Computed values

- ScInAlN3 in P3m1, +2% uniaxial strain along [0001]: PET-OMat-S (machine-learned potential) lowest optical phonon at the zone centre (negative if imaginary) 114.9 cm⁻¹
- yttrium thiophosphate in #82, on the lattice of InPS4: PET-MAD-S 1.6 (machine-learned potential) lowest optical phonon at the zone centre (negative if imaginary) 46.60 cm⁻¹
- Sr3AlNbO7 in I4mm: MACE-MPA-0 (machine-learned potential) lowest optical phonon at the zone centre (negative if imaginary) 72.49 cm⁻¹
- hcp yttrium in #194, +1% biaxial strain in the (0001) plane: DFT-r2SCAN lowest optical phonon at the zone centre (negative if imaginary) 88.42 cm⁻¹, resistivity from phonons at 300 K (in the basal plane) 84.64 μΩ cm, resistivity from phonons at 300 K (along c) 33.56 μΩ cm, electron-phonon coupling constant λ 0.657, electrons' mean free path at 300 K 2.153 nm; vs experimental value: unstrained Y (P63/mmc): resistivity = 72.5 μΩ cm (in the basal plane, 295 K, handbook value); unstrained Y (α, P63/mmc): electron–phonon coupling constant = 0.3; unstrained Y (α, hcp, P63/mmc): resistivity = 35 μΩ cm (along c, 298 K)